DFT results

AgPdF6 (Cc) by r2SCAN and HSE06 => high-frequency dielectric constant 3.66, ionic dielectric constant ε_ion 6.03, real part of the refractive index 1.91, birefringence 0.116, sub-bandgap reflectance 0.098, clamped-ion polarisability 11.8 Å³ per formula unit
BaGdFe2O5 (Pmma) by r2SCAN+U => formation energy -2.58 eV per atom
Cu2Sc2STe3 (C2) by HSE06 => electron band mass 0.40 m_0
Pt2SnS6 (C2/m) by r2SCAN+rVV10 => average Pt vibrational frequency ω_av 156 1/cm, average Sn vibrational frequency ω_av 145 1/cm, average S vibrational frequency ω_av 286 1/cm
V2Rh6Ir (C2/m) by r²SCAN => maximum ρλ over the transport axes 11.7 ×10⁻¹⁶ Ω m²
amorphous Ta0.5Ba0.3Al0.2O1.85 by r2SCAN+rVV10 (remark: a learned potential made the glass; this method failed its lab check; its conductivities tend to be low) => thermal conductivity at 100 K from Allen-Feldman theory 0.301 W/m-K, thermal conductivity at 150 K from Allen-Feldman theory 0.389 W/m-K, thermal conductivity at 200 K from Allen-Feldman theory 0.453 W/m-K, thermal conductivity at 250 K from Allen-Feldman theory 0.501 W/m-K, thermal conductivity at 400 K from Allen-Feldman theory 0.583 W/m-K, thermal conductivity at 500 K from Allen-Feldman theory 0.611 W/m-K
amorphous Si50Na35Li15 oxide by r2SCAN+rVV10 (remark: a learned potential made the glass) => material density 2.35 g/cm³
Li2ScNpCl8 (P2/m) by r2SCAN+rVV10 => n-type DOS effective mass 2.9 m_0, conduction band effective density of states N_c at 300 K 1.3e+20 cm⁻³, energy distance to the next-lowest conduction band with the same spin orientation 0.38 eV, separation between the spin-up and spin-down conduction band minima 0.17 eV, m_h 4.9 m_0, m_h* (DOS) 6.5 m_0
LaAgSn2 (Cmcm) by r²SCAN => N(E_F) with SOC 0.39 per eV per atom
YRuRhSi2 (I-4m2) by r²SCAN => Y 4d PDOS at E_F (states/eV/Y atom) 0.49, Ru 4d PDOS at E_F (states/eV/Ru atom) 0.37, Rh 4d PDOS at E_F (states/eV/Rh atom) 0.21, Si 3p PDOS at E_F (states/eV/Si atom) 0.14
RuTiAl (I4mm), under +6.75% shear between [110] and [001] by HSE12 => total magnetic moment per atom 0.33 μB/atom
Y3Mg3Ir2Ag (P-62m), (11-20) surface, Mg-terminated, with 2 Y beneath by r²SCAN => work function 3.07 eV
AgBiOF2 (Cmcm) by r2SCAN shifted to the HSE06 gap => calculated excess of the optical onset over the energy gap 0.70 eV, lowest photon energy with direct absorption coefficient α_dir ≥ 10 μm⁻¹ 4.27 eV, direct-transition absorption coefficient α(589 nm) 0.00 per μm, ideal solar conversion efficiency of a 0.5 micron thick PV cell without phonon-assisted absorption 3.0 %
Cs3WH7 (Fmm2) by r²SCAN => hull distance 57 meV per atom, cohesive energy E_c 2.59 eV per atom, D_calc 4.68 g/cm³, E_form (SOC) -0.188 eV per atom
perite PbBiO2Cl, 300 K by r²SCAN => ω at 50% κ_ph accumulation (100 nm grains) 52 1/cm, ω at 90% κ_ph accumulation (100 nm grains) 319 1/cm
Sr2NiSbO6 (C2/m) by r2SCAN+U => total magnetic moment per atom 0.10 μB/atom
TaCo2B (P21/c), (011) surface, ending in Co over B by r²SCAN => atom-projected moment m of the Co atoms closest to the surface 1.51 μB
ScIr2Si2 (I4/mmm) by r²SCAN (remark: metallic, and in good metals electrons carry most of the heat) => bulk/shear modulus ratio 1.97, longitudinal sound velocity 5.71 km s⁻¹, sound velocity v_T (shear mode) 3.14 km s⁻¹, Debye velocity 3.50 km s⁻¹, Debye temperature T_D 417 K, theoretical minimum κ_L 1.1 W/m-K
CsPdHCl6 (P-1) by r2SCAN+SOC => spin-splitting energy ΔE (VB) 0.00 meV, valence-band linear Rashba/Dresselhaus spin-splitting coefficient 0.00 eV Å, spin-splitting energy ΔE (CB) 0.00 meV, spin-splitting coefficient α_CB 0.00 eV Å
Tm4Ni13C4 (Cmmm) by r²SCAN => maximum ρλ over the transport axes 30.1 ×10⁻¹⁶ Ω m²
Pd5InAl2 (I4/mmm) by r²SCAN => L* 81, a* 0.00, CIELAB b* 12, colour coordinate C* (CIELAB) 12
Sn(SeO3)2 (tin(IV) selenite) (P21/c), Cl at the O position, site multiplicity 4, Wyckoff letter e, coordinates 0.08 0.06 0.74 by HSE06 => (0/+) level relative to the valence band maximum 2.68 eV, (0/+) level's depth below the conduction band minimum 2.27 eV, (-/0) level relative to the valence band maximum 3.64 eV, (-/0) level's depth below the conduction band minimum 1.31 eV
Sn2Se3 (tin sesquiselenide) (R-3m) by rev-vdW-DF2 => D_calc 6.04 g/cm³, energy above the convex hull of competing phases 1 meV per atom, DOS(E_F) 0.40 per eV per atom
BaSr3N2Br2 (R-3m) by r²SCAN => D_calc 4.71 g/cm³, energy above the convex hull of competing phases 26 meV per atom, cohesive energy E_c 3.93 eV per atom
HgSnAs2 (I-42d) by r2SCAN+rVV10 => D_calc 6.93 g/cm³, energy above the convex hull of competing phases 18 meV per atom, cohesive energy E_c 2.62 eV per atom, DOS(E_F) 0.01 per eV per atom
VN(100) contact to monolayer α-In2Se3 (octahedral In down) by r2SCAN+rVV10 => work per unit area to rigidly separate the interface 0.713 J m⁻², sheet-to-surface distance 2.88 angstrom, work function Φ of the contact 3.79 eV, VL shift on addition of the two-dimensional layer 0.0121 eV
HgCdTe2 (P-4m2) by r2SCAN+rVV10 => elongation of the equilibrium morphology 1, flatness of the Wulff construction 1.327, area fraction of the dominant facet family in the Wulff shape 34 %, surface energy weighted by Wulff facet area fractions 0.30 J m⁻², formation energy of a 5-nanometer particle -0.249 eV per atom, equilibrium morphology sphericity 0.91
Tl6Ti2O7 (C2/m) by r2SCAN+rVV10 => formation energy -1.79 eV per atom
amorphous AlN, interstitial C, mean over sites by HSE06 (remark: this method missed its lab check in oxides; a learned potential made the glass) => vertical charge transition level above the VBM, charge +1 to 0 3.23 eV, E_CBM − ε_vert(+1→0) 0.30 eV, vertical charge transition level above the VBM, charge 0 to +1 0.51 eV, E_CBM − ε_vert(0→+1) 3.01 eV, vertical charge transition level above the VBM, charge -1 to 0 1.02 eV, E_CBM − ε_vert(-1→0) 2.53 eV
Co2FeF6 (P42/mnm) by r2SCAN+U => hull distance 2 meV per atom, D_calc 4.48 g/cm³
C14H14CoN8O2 (P21/c) by r2SCAN+rVV10 => principal EFG component V_zz at the Co site -11.7 ×10²¹ V/m², Co quadrupolar asymmetry parameter η_Q 0.97, abs(C_Q) for Co 119 MHz, highest-frequency Co NQR line 22.9 MHz, principal EFG component V_zz at the O site -18.5 ×10²¹ V/m², O quadrupolar asymmetry parameter η_Q 0.33
Cs2SnBr4I2 (I4/mmm) by BLYP => calculated minimum direct energy gap 0.522 eV [measured: Cs2SnBr4I2 (alloy, Fm-3m): band gap 1.63 eV (film, from diffuse reflectance spectra)]